Simulation summary

LaAuZn2Si in Imm2, #44, -1.2% [100] uniaxial strain
functional: PET-MAD-S 1.6 (machine-learned potential)
volume per atom: 19.0 Å³ per atom

BaRhIrSi2 in I-4m2
functional: r²SCAN
V_zz(Si): 1.40 ×10²¹ V/m²
asymmetry parameter η of the Si EFG tensor: 0.72

NbNi3 in Pmmn
functional: vdW-DF3-opt2
ΔH_f: -0.33 eV atom⁻¹
measured: formation enthalpy = -127.2 kJ/mol (powder, calorimetry)

MgZrAu2Zn2 in P-3m1
functional: r²SCAN
distance between the nearest gold and zinc atoms: 2.57 Å
distance between the nearest magnesium and zinc atoms: 2.97 Å
distance between the nearest zirconium and gold atoms: 2.97 Å

C16H12ClNO2S in Cc, #9
functional: r2SCAN+rVV10
E(VB) − E(VB−1): 0.00 eV

YAg2 in I4/mmm, #139
functional: r²SCAN
unscreened plasma frequency: 4.62 eV
r.m.s. Fermi speed: 6.78 ×10⁵ m/s
resistivity–mean free path product (ρλ): 16.5 ×10⁻¹⁶ Ω m²
lowest free-carrier plasma energy: 4.37 eV
maximum Drude plasma frequency: 4.74 eV
ρλ along the most favorable axis: 16.0 ×10⁻¹⁶ Ω m²

LaFe2AsN in Cmcm
functional: r²SCAN
density of states at the Fermi level: 0.31 per eV per atom

Sr2Mg(BO3)2 in C2/m, #12
functional: HSE
calculated smallest direct band-gap energy E_g,dir: 6.52 eV
calculated band gap with SOC: 6.52 eV
measured: optical gap = 7.21 eV (single crystal, UV cut-off edge in transmission)

CuCd2As2O8 in P-1, #2
functional: MACE-MPA-0 (machine-learned potential)
G_VRH: 21.27 GPa
modulus of elasticity (Hill average): 56.77 GPa
Voigt-Reuss-Hill Poisson ratio ν_VRH: 0.334
polycrystalline longitudinal elastic wave velocity v_l: 4.149 km/s
isotropic aggregate V_S: 2.069 km/s
Debye temperature from elastic wave velocities: 283.1 K

SiP2O7 in P6_3/m, #176
functional: HSE
calculated smallest direct band-gap energy E_g,dir: 8.18 eV
D_calc: 2.87 g/cm³
formation energy ΔE_cp relative to the most competing phases: -35 meV atom⁻¹
measured: SiP2O7 (AIII, monoclinic, P21/c): density = 3.046 g/cm³ (single crystal, X-ray density, X-ray diffraction)

Nb21S8 in I4/m, #87, calculated at 600 K
functional: r²SCAN
median group velocity of heat-carrying phonons along the direction of lowest thermal conductivity: 2.5 km/s
median lifetime of heat-carrying phonons along the direction of lowest thermal conductivity: 9.0 ps

monoclinic CuF2
functional: r²SCAN
single-crystal elastic constant C11: 110 GPa
single-crystal elastic constant C12: 66.7 GPa
single-crystal elastic constant C13: 73.9 GPa
single-crystal elastic constant C22: 108 GPa
single-crystal elastic constant C23: 81.6 GPa
single-crystal elastic constant C33: 127 GPa

hexagonal TbH3, holes
functional: r2SCAN + SOC
remark: The undoped crystal's own electrons and holes change the coefficient by 10 μV/K or more up to 10¹⁹ per cm³ at 300 K, up to 10¹⁹ at 600 K and up to 10²⁰ at 900 K, and the second set's often at heavier doping and lower temperature too. Those values hang on the gap, and on giving electrons and holes the same relaxation time. r2SCAN can close a real gap. In the DFT code and without spin-orbit coupling, HSE06 gives these bands a gap of 0.27 eV
maximum S²σ/τ at 300 K: 2.3 ×10¹⁰ W/(m K² s)
maximum S²σ/τ at 600 K: 6.3 ×10¹⁰ W/(m K² s)
maximum S²σ/τ at 900 K: 11 ×10¹⁰ W/(m K² s)

Ti2Fe4Al3 in P-3m1, #164
functional: r²SCAN
single-crystal elastic constant C11: 326 GPa
single-crystal elastic constant C12: 92.3 GPa
single-crystal elastic constant C13: 57.4 GPa
single-crystal elastic constant C33: 364 GPa
single-crystal elastic constant C44: 87.6 GPa
single-crystal elastic constant C14: 32.0 GPa

TmBe13 in Fm-3c, #226
functional: r²SCAN
volume per atom: 9.3 Å³ per atom

V3Co4Zn in P4/mmm
functional: r²SCAN
ΔH_f: -0.11 eV atom⁻¹